Computed values

In the lab, NbGdBa2O6 (I4/m) shows a static permittivity of 40 (Hakki-Coleman resonator). NbGdBa2O6 double perovskite (No. 87) was studied in B3LYP, where its static ε_r equals 53.6. Co3Ni3Si2 (R3m) was studied in r²SCAN+SOC, where its spin-only magnetisation equals 0.76 T. IrIn15Se16S8 (No. 8) was studied in r²SCANh, where its crystal density equals 4.25 g/cm^3 and its signed distance to the hull of all other phases (positive above) equals 107 meV atom⁻¹. Within DFT (r2SCAN), RhSc3C4 (No. 71) is found to have a ΔE_f of -0.61 eV per atom. Within dielectric-dependent PBE0, a-Ti0.6Sc0.4O1.8/4H-SiC (remark: a learned potential made the glass) is found to have a theoretical insulator bandgap E_g of 4.948 eV. Within DFT (r2SCAN), a (11-20) film of CuMg2Ca2 (slab thickness of about 8 Å, surface indexed in the ordered cell) is found to have an electronic density of states near the Fermi level (within about 0.2 eV) of 0.808 states/eV per atom. Sn2CdMgK4 (No. 187) was studied in DFT (r2SCAN), where its wavelength of the dip in reflectivity equals 420 nm and its minimum reflectance of the dip equals 46 %. Within DFT (r2SCAN), AuNi6W (No. 123) is found to have a density of states at the Fermi level of 0.38 per eV per atom. Within r²SCAN+rVV10, hexagonal NbSe2(0001) on cubic La(111), lattice match 4 is found to have a separation work of 2.46 J m⁻², a shortest interfacial contact distance of 2.92 angstrom and a ΔΦ (NbSe2 relative to La) of 2.29 eV. In experiments on PbS (Fm-3m), the longitudinal speed of sound is 3.649 km/s (295 K, Voigt-Reuss-Hill average of measured elastic constants), the mean speed of sound is 2.128 km/s and the Debye temperature is 227 K (200 K, calorimetric). In experiments on PbS (cubic, Fm-3m), the transverse speed of sound is 1840 m/s (298 K). PbS (P63/mmc) was studied in r²SCAN+rVV10, where its Pugh's ductility index (B/G) equals 2.13, its longitudinal sound velocity equals 3.58 km s⁻¹, its shear sound velocity equals 1.92 km s⁻¹, its average sound velocity equals 2.15 km s⁻¹, its Debye temperature T_D equals 214 K and its κ_min equals 0.46 W/m·K. Pt2IrRh (No. 119) was studied in DFT (r2SCAN), where its ρ × λ (worst axis) equals 7.40 ×10⁻¹⁶ Ω m². Sn2Ca7GeN2 (No. 65) was studied in DFT (r2SCAN), where its wavelength of the dip in reflectivity equals 700 nm and its minimum reflectance of the dip equals 35 %.